Crystal	Symmetry	System	expt.	Theory	Calculated electronic band gap [eV]
Mn2NiMoO6	R3, no. 146	at a pressure of 6 GPa	-	SOGGA11	0.0
Ca6TeS5	C2/m	-	-	HSE06	3.0
TlIn(SeO4)2	C2/m, no. 12	-	-	HSE06	4.2
WSeS (tungsten sulfoselenide)	P-3m1, no. 164	-	WSeS (P3m1): optical gap 1.84 eV (film, 1 layer, photoluminescence band centre)	HSE06	1.4
Li2HfIn3	P4/mmm, no. 123	-	-	optB86b-vdW	0.0
GaBP2	R3m, no. 160	(0001) in-plane biaxial strain of +2%	-	PBEsol	0.5
Si3C	P3m1, no. 156	at a pressure of 12 GPa	-	HSE06	0.0
Bi2SeO6	Ccce, no. 68	-	-	HISS+SOC	3.6
CrVS3	R-3, no. 148	-	-	r2SCAN	0.5
CuV5O12	C2, no. 5	-	-	HSE06	1.2
Li2TlPO4	I-42m, no. 121	uniaxial [100] strain of -0.5%	-	DSH	5.7
Ba0.875Sr0.125Cu2O2	I41/amd, no. 141	random alloy	-	HSE06	2.6
CuS (copper(II) sulfide)	C2/m, no. 12	-	-	WC	0.0
Zr2AgC	R-3m, no. 166	-	-	r2SCAN	0.0
Rb2AgNbS4	Fddd, no. 70	-	-	r2SCAN+rVV10	2.5
RbZnIn2P3	P42/mmc, no. 131	-	-	r2SCAN	0.8